Formula & Space group & Case & Theory & Volume per atom [Å³/atom] & measured \\
\hline
AlGa$_{2}$PAs$_{2}$ & I-4m2 & at 0.5 gigapascals & r²SCAN & 22 & - \\
AlSe & P63/mmc & - & HSE06+D3(BJ) & 23 & - \\
Ni2In-type AlZr$_{2}$ & - & - & r²SCAN & 21 & - \\
gallium niobate & F-43m & - & mBEEF & 25 & GaNbO4 (C2): volume = 12.59 Å³/atom (diffraction) \\
Ga$_{2}$ZrLuLa & I-4m2 & - & PET-OMat-S (machine-learned potential) & 25 & - \\
KGaSiS4 & I-4 & I-4 order with 100% unlike pairs & HSE06 & 25 & - \\
Cd$_{2}$MgS$_{2}$Se & Cm & - & HSE06 & 26 & - \\
PdPt$_{3}$Y$_{4}$ & P4/mmm & - & PBEsol & 21 & - \\
Al$_{3}$GaP$_{2}$As$_{2}$ & Pmm2 & at 1.5 gigapascals & PET-MAD-S 1.6 (machine-learned potential) & 21 & - \\
Ta$_{3}$TiSi$_{2}$ & P2$_{1}$/m & - & r²SCAN & 16 & - \\
MoZn5 & P-62m & - & r²SCAN & 14 & - \\
Cd$_{2}$MgS$_{2}$Te & Cm & - & MACE-MPA-0 (machine-learned potential) & 29 & - \\
MnCoSrN$_{2}$ & R3 & - & r²SCAN & 14 & - \\
AuRhGe$_{2}$ & P-3m1 & - & r²SCAN & 17 & - \\
AlVNb$_{6}$ & Pm-3 & - & PET-MAD-S 1.6 (machine-learned potential) & 18 & - \\
ordered SnSe$_{0.5}$Te$_{0.5}$ & P4/nmm & - & LDA & 29 & - \\